Simulation summary

At the r²SCAN level, ZnPdTi [P6_3/mmc, no. 194] shows a magnetic moment per atom of 0.00 μB per atom.

According to BLYP+SOC, Co3Mn [P6_3/mmc, no. 194] ((0001)-plane biaxial strain: +2%) (remark: doubtful) has a magnetic moment per atom of 0.00 μB per atom. As measured, unstrained Co0.75Mn0.25 (alloy, Fm-3m) has a saturation moment per atom of 0.5 μB (magnetisation).

At the r²SCAN level, Os2ZrSc [P4/mmm, no. 123] shows a magnetic moment per atom of 0.00 μB per atom.

At the r2SCAN+U level, Ca3Cu2Ni(PO4)4 [P21] shows a magnetic moment per atom of 0.08 μB per atom.

According to r²SCAN, SrCaN2 [C2/m] has a magnetic moment per atom of 0.00 μB per atom.

According to r2SCAN+rVV10, In2AuLi [Fm-3m, no. 225] has a magnetic moment per atom of 0.00 μB per atom.

According to HSE06, CmPd3 (111) [Pm-3m, no. 221] (slab thickness = 9.4 Å) (remark: not the ground state) has a magnetic moment per atom of 1.78 μB per atom.

According to HSE06, SnIn3Fe3CoO12 [P6_3mc, no. 186] (remark: the magnetic order is undecided) has a magnetic moment per atom of 0.00 μB per atom.

According to r2SCAN+rVV10, Nb2CuS4 [P3m1, no. 156] has a magnetic moment per atom of 0.02 μB per atom.

According to r2SCAN+rVV10, SnEuP [P4/nmm, no. 129] has a magnetic moment per atom of 2.24 μB per atom.

According to r²SCAN, Fe5VTi6N2 [R-3m, no. 166] has a magnetic moment per atom of 0.45 μB per atom.

According to PBEsol, Ni7Ag [Fm-3m] (on the lattice of Cu7Ag) has a magnetic moment per atom of 0.50 μB per atom.

At the r²SCAN level, CaFe2O4-type strontium yttrium oxide shows a magnetic moment per atom of 0.00 μB per atom.

At the r2SCAN+rVV10 level, CuPtS2 [P42/mmc] shows a magnetic moment per atom of 0.00 μB per atom.

According to r²SCAN, sulvanite-type copper tantalum telluride has a magnetic moment per atom of 0.00 μB per atom.

According to r²SCAN, PtCo2Rb2S4 [Fmmm, no. 69] has a magnetic moment per atom of 0.00 μB per atom.

According to HSE06+D3, C12H8N4S2 [P2_1/c, no. 14] has a magnetic moment per atom of 0.00 μB per atom.

According to r²SCAN, Am4Ti4O9S4 [Cm] has a magnetic moment per atom of 0.00 μB per atom.

According to r²SCAN, LiMn2P3O11 [C2, no. 5] (remark: the magnetic order is undecided) has a magnetic moment per atom of 0.00 μB per atom.

According to r2SCAN+U, MnCoYO5 [Pbam, no. 55] has a magnetic moment per atom of 0.00 μB per atom.

According to r²SCAN, Sr6ScRu2O12 [C2/m] has a magnetic moment per atom of 0.24 μB per atom.

According to r²SCAN, Ca8AgN4 [I4/m] has a magnetic moment per atom of 0.06 μB per atom.

According to r2SCAN+rVV10, MnNiS2 [R-3m, no. 166] has a magnetic moment per atom of 0.75 μB per atom.

At the AM05 level, SnFe3Ge [R-3m, no. 166] (120° magnetic order) shows a magnetic moment per atom of 0.00 μB per atom.